DFT results

U4Ga13 (Im-3m) was studied in DFT-PBE, where its mean atomic volume equals 19.2 Å³ per atom.

Rb3NiPd2F9 (P-3m1) was studied in r2SCAN+U, where its mean atomic volume equals 15.1 Å³ per atom.

Within DFT-r2SCAN, Cs3Sb (P63/mmc) is found to have a mean atomic volume of 56.3 Å³ per atom.

BaCa(CO3)2 (R3) was studied in DFT-HSE06, where its mean atomic volume equals 14.2 Å³ per atom. Experiment gives BaCa(CO3)2 (P21) a volume of 13.45 Å³/atom (diffraction).

Within r2SCAN+rVV10, KLiHgS2 (P3m1) is found to have a mean atomic volume of 23.0 Å³ per atom.

wurtzite MgS (P63mc) was studied in SCAN, where its mean atomic volume equals 22.4 Å³ per atom. Experimentally, MgS (Fm-3m) has a volume of 17.61 Å³/atom (diffraction).

Within DFT-r2SCAN, LuNiSn4 (Cmmm) is found to have a mean atomic volume of 22.6 Å³ per atom.

Within DFT-PBE, Cd2SeS (Cm) is found to have a mean atomic volume of 27.7 Å³ per atom.

Within r2SCAN+U, MnMoCl4 (P422) is found to have a mean atomic volume of 27.6 Å³ per atom.

Within r2SCAN+rVV10, NaAlI4 (Pmn21) is found to have a mean atomic volume of 40.0 Å³ per atom. Measurements on NaAlI4 (Pnma) find a volume of 41.29 Å³/atom (diffraction).

Bi2ZnTiO6 (P4mm) was studied in HSE06+D3, where its mean atomic volume equals 13.1 Å³ per atom.

NiTa3S6 (P6322) was studied in DFT-r2SCAN, where its mean atomic volume equals 17.3 Å³ per atom.

Within DFT-r2SCAN, EuCd2P2 (P-3m1) is found to have a mean atomic volume of 23.1 Å³ per atom.

Within vdW-DF-cx, AuAgCd2 (Fm-3m) is found to have a mean atomic volume of 18.4 Å³ per atom. Experiment gives it a volume of 18.35 Å³/atom (diffraction).

TaNbMo2As4 (Pm) (-2.4% biaxial strain parallel to (001)) was studied in PET-OMat-S (machine-learned potential), where its mean atomic volume equals 16.9 Å³ per atom.

Within DFT-PBE, fluorite-type LuH2 is found to have a mean atomic volume of 10.5 Å³ per atom. When it is measured, the volume is 10.62 Å³/atom (diffraction).

Within DFT-PBEsol, MoVC2 (P-3m1) is found to have a mean atomic volume of 9.7 Å³ per atom.

Within DFT-r2SCAN, TlMn2ScSe4 (P-3m1) is found to have a mean atomic volume of 25.7 Å³ per atom.

Within vdW-DF-cx, LaBr (P-3m1) is found to have a mean atomic volume of 37.5 Å³ per atom.

AlWCO (P3m1) was studied in DFT-PBE, where its mean atomic volume equals 11.9 Å³ per atom.

Within DFT-r2SCAN, Sc2Mg3Cd3 (P-4m2) is found to have a mean atomic volume of 21.2 Å³ per atom.

Within SCAN, wurtzite ZnS (P63mc) is found to have a mean atomic volume of 19.4 Å³ per atom. In the lab, it shows a volume of 19.81 Å³/atom (diffraction).

Within PW91, rock-salt ScS (at p = 2 GPa) is found to have a mean atomic volume of 17.4 Å³ per atom. When ScS (Fm-3m) at ambient pressure is measured, the volume is 17.23 Å³/atom (diffraction).

Within DFT-r2SCAN, Na2Zn (I4/mmm) is found to have a mean atomic volume of 27.0 Å³ per atom.